AlBP$_2$ (P3m1, no. 156) ((11$\bar{2}$0) in-plane biaxial strain of +1%) was studied in DFT (PBEsol), where its bulk elastic modulus equals 101 GPa.
TiGe$_3$ (titanium germanide) (I4/mmm, no. 139) was studied in PET-OMat-S (machine-learned potential), where its frequency of the lowest Γ-point optical mode (negative values denote imaginary frequencies) equals 13.50 cm-1.
Within r2SCAN meta-GGA, NaLiH$_3$ (sodium lithium hydride) (Pm$\bar{3}$m, no. 221) is found to have a crystallographic density D$_x$ of 1.15 g/cc, a formation energy with respect to competing phases of 415 meV/atom, a cohesive energy (E$_{coh}$) of 1.82 eV atom⁻¹ and a density of states at the Fermi level of 0.19 per eV per atom.
zinc(II) selenide was studied in HSE06 hybrid DFT, where its calculated direct band gap equals 2.513 eV. Experimentally, it has a band gap of 2.58 eV (sphalerite, at Γ).
Cs$_4$Sb$_2$S$_5$ (C2, no. 5) was studied in the RPA on the volume (on PBEsol's orbitals), where its V$_0$ (RPA) equals 38.34 Å³/atom.
RbVCl$_3$ (rubidium vanadium chloride) (P6$_3$/mmc, no. 194) was studied in r2SCAN+U, where its cell volume per atom equals 26 Å³/atom. As measured, it has a volume of 25.77 Å³/atom (diffraction).
Pb$_5$Ge$_3$O$_8$ (Cm, no. 8) was studied in rev-vdW-DF2 (remark: doubtful), where its hole effective mass (harmonic mean over directions) equals 4.236 m_e.
Within r2SCAN+U+rVV10, Cs$_3$Mn$_2$F$_9$ (cesium manganese fluoride) (C2, no. 5) is found to have a crystallographic density D$_x$ of 4.43 g/cc and a formation energy with respect to competing phases of 53 meV/atom.
Within DFT (PBEsol), intermetallic TiNbAl$_2$ (I$\bar{4}$m2, no. 119) is found to have a frequency of the lowest Γ-point optical mode (negative values denote imaginary frequencies) of 178.8 cm-1, an e-ph resistivity at 300 K (I ∥ ab) of 36.87 uOhm cm, a phonon-induced electrical resistivity in the c direction at 300 K of 21.72 uOhm cm, a dimensionless electron–phonon coupling λ$_{el}$-ph of 0.359 and a mean free path of electrons at 300 K of 4.927 nm.
Within r2SCAN meta-GGA, ScZrN$_2$ (scandium zirconium nitride) (P4/mmm, no. 123) is found to have a crystallographic density D$_x$ of 5.83 g/cc, a formation energy with respect to competing phases of -7 meV/atom, a cohesive energy (E$_{coh}$) of 6.93 eV atom⁻¹ and a density of states at the Fermi level of 0.21 per eV per atom.
Within HSE06@PBE, Sr2SeO (P4/mmm) is found to have a calculated band gap E$_g$ of 3.4 eV.
Within r2SCAN+rVV10, a (10$\bar{1}$) slab of ordered Na$_{1.5}$Li$_{0.5}$SiO$_3$ (P2$_1$, no. 4) is found to have a specific surface energy of 0.9 J/m^2.
Within DFT (PBEsol), B2 ScAg (Pm-3m) (+2% uniaxial strain along [001]) is found to have a crystallographic density D$_x$ of 6.545 g/cc, a mean distance to the closest neighbouring atom of 2.932 Å, a smallest first-neighbour distance of scandium of 2.932 Å, a d$_{max}$ from Sc to its first coordination shell of 2.932 Å and a mean ε$_{trans}$ of -0.859 %.
Within r2SCAN meta-GGA, V$_3$CrAl$_2$C$_2$ (vanadium chromium aluminum carbide) (P3m1, no. 156) is found to have a maximum on-site magnetic moment of 1.44 μ_B, a magnetization of 0.00 T, a magnitude of the spin polarisation P at the Fermi energy of 0.0 % and an energy gain of the FM state over the most stable alternative spin configuration of -87 meV per magnetic atom.
Within PBE+D3(BJ), a sheet of InBi$_2$Sb$_3$Te$_9$ (Cm, no. 8) (1L nanosheet) is found to have a cleaving energy of 0.5 J/m^2.
KMn4Sb3 (P4/mmm) was studied in r2SCAN+rVV10, where its maximum on-site magnetic moment equals 4.15 μ_B, its magnetization equals 0.00 T and its energy gain of the FM state over the most stable alternative spin configuration equals -290 meV per magnetic atom.
Within r2SCAN+rVV10, a sheet of Ga$_2$InSe$_2$S (Cm, no. 8) (1L nanosheet) is found to have a hole effective mass (harmonic mean over directions) of 2.481 m_e.
Within r2SCAN meta-GGA, CsSr2TcO6 (R3) is found to have a cell volume per atom of 16 Å³/atom.
LuMgNiIn4 (P4/mmm) was studied in r2SCAN meta-GGA, where its ΔE$_f$ equals -0.3 eV atom⁻¹.
Within r2SCAN linear response, CaMn2Sb2 (P-3m1) (transition: Néel) is found to have a Weiss temperature from linear-response exchange parameters of -1260 K.
In$_2$Ge$_3$Te$_3$O$_{18}$ (P321, no. 150) was studied in NEVPT2, where its Cr³⁺ ⁴T2 band energy equals 1.40 eV and its Cr³⁺ ⁴T1(F) band energy equals 2.26 eV.
LiNb$_2$O$_4$ (lithium niobium oxide) (Pnnm, no. 58) was studied in r2SCAN meta-GGA, where its ΔE$_f$ equals -2.6 eV atom⁻¹.
Within r2SCAN meta-GGA, ordered K$_{0.5}$Na$_{0.5}$AlSiO$_4$ (P1, no. 1) is found to have a crystallographic density D$_x$ of 2.62 g/cc, a formation energy with respect to competing phases of 16 meV/atom and a cohesive energy (E$_{coh}$) of 5.93 eV atom⁻¹.
Within r2SCAN+rVV10, PbLa$_3$Se$_3$ (lead lanthanum selenide) (C2, no. 5) is found to have a cell volume per atom of 28 Å³/atom.
Within r2SCAN+rVV10, strontium hydride chloride (P4/nmm, no. 129) is found to have a ΔE$_f$ of -1.9 eV atom⁻¹.
Within r2SCAN meta-GGA, lithium hydrogen phosphate (P2$_1$, no. 4) is found to have an e$_{33}$,max of 0.47 C m⁻², a largest transverse piezoelectric stress coefficient e$_{31}$,f of a film clamped in plane of 0.60 C m⁻², a highest thin-film figure of merit for energy harvesting (e31,f²/ε) of 5.2 GPa, a hydrostatic piezoelectric coefficient d$_h$ of 10.3 pC/N and a minimum principal piezoelectric strain coefficient for a field along the polar axis of -5.8 pC/N.
CaAuCl$_3$ (calcium gold chloride) (P2/m, no. 10) was studied in PBE0, where its ΔE$_f$ equals -1.6 eV atom⁻¹.
Within HSE06+D3, NbO$_2$I (Pnma, no. 62) is found to have a ΔE$_f$ of -2.0 eV atom⁻¹.
The (10-11) surface of BaPtBi (P-6m2) was studied in learned potential, on a structure that it relaxed and DFT didn't, where its E$_{ads}$(H) from an ML potential on its own relaxed geometry without DFT relaxation equals -0.28 eV, its E$_{ads}$(O) from an ML potential on its own relaxed geometry without DFT relaxation equals -0.15 eV and its MLIP adsorption energy of CO at the MLIP-relaxed geometry, without DFT relaxation equals -1.35 eV.
ReRbO$_2$Cl$_4$ (P1, no. 1) (non-spin-polarized) was studied in r2SCAN+rVV10, where its crystallographic density D$_x$ equals 3.86 g/cc and its cohesive energy (E$_{coh}$) equals 3.93 eV atom⁻¹.
Within DFT-LDA, Rb2PdC2 (P-3m1) is found to have a calculated band gap E$_g$ of 1.5 eV. As measured, Rb2PdC2 (P-3m1) has an optical gap of 2.77 eV (at the absorption edge's inflection point, at an unstated temperature, by diffuse reflectance, on a powder).
Within r2SCAN+rVV10, Cs$_3$Tl$_2$Cl$_5$ (cesium thallium chloride) (P$\bar{1}$, no. 2) is found to have a ΔE$_f$ of -1.9 eV atom⁻¹.